DFT results

formula; symmetry; case; theory; remark; mean atomic volume [Å³ per atom]; lab value
rhombohedral CuErO3; R-3c; -; GGA-PBEsol; not the ground state; 10.4; -
pyrite ferrous disulfide; -; -; GGA-PBEsol; -; 12.6; volume 13.24 Å³/atom (diffraction)
monoclinic ordered PdTe1.6Se0.4; Cm; -; r2SCAN+rVV10; -; 23.5; -
trigonal AlIn3P2Sb2; P3m1; biaxial ε_∥ = -1%, (10-10) plane; GGA-PBEsol; -; 28.1; -
cubic AlY3O; Pm-3m; -; r²SCAN; -; 21.0; -
orthorhombic CdGdCsSe3; Cmcm; -; optB86b-vdW; -; 31.4; volume 31.48 Å³/atom (153 K, diffraction)
rhombohedral Hf11N12; R-3m; -; r²SCAN; -; 11.8; -
tetragonal RhNb4Ta4; I4/mmm; -; r²SCAN; -; 17.4; -
tetragonal Ni2ZrSi2; I4/mmm; biaxial ε_∥ = -0.75%, (110) plane; r²SCAN; -; 13.4; unstrained Ni2ZrSi2 (I4/mmm): volume 13.61 Å³/atom (diffraction)
orthorhombic Ga2BN2P; Imm2; -; PET-MAD-S 1.6+D3(BJ) (machine-learned potential); -; 11.4; -
tetragonal In2ZnHfLi2; I4mm; -; PET-OMAD-S (machine-learned potential); -; 17.6; -
SrTi2As2O; P4/mmm; -; r²SCAN; -; 19.1; -
orthorhombic ZnCd2S2Se; Imm2; -; Stillinger-Weber (force field); -; 24.1; -
rhombohedral AuRb2F; R-3m; -; vdW-DF2; -; 32.5; -
orthorhombic ZnLa3O; Cmcm; -; r2SCAN+rVV10; -; 24.7; -
ScTiGe; P4/nmm; -; vdW-DF3-opt2; -; 18.1; -
rhombohedral SnPb4Se2Te3; R-3m; biaxial ε_∥ = +1.5%, (0001) plane; GFN1-xTB (tight binding); -; 27.7; -
Ba2SeH2; P-3m1; at 8 GPa; MACE-MPA-0 (machine-learned potential); -; 23.1; -
tetragonal MgKRbH4; I4mm; at p = 20 GPa; r²SCAN; -; 11.1; -
tetragonal Zn2PBr; I-42d; -; PBEsol+D3(BJ); -; 22.1; -
monoclinic AlMgH5; P21/c; -; r²SCAN; -; 9.2; -
tetragonal Pd4NiMg5; P4/mmm; -; r²SCAN; -; 15.3; -
cubic RhRuCr4; F-43m; -; r²SCAN; -; 12.1; -
Ti4TaAl5; P2/m; -; r²SCAN; -; 16.1; -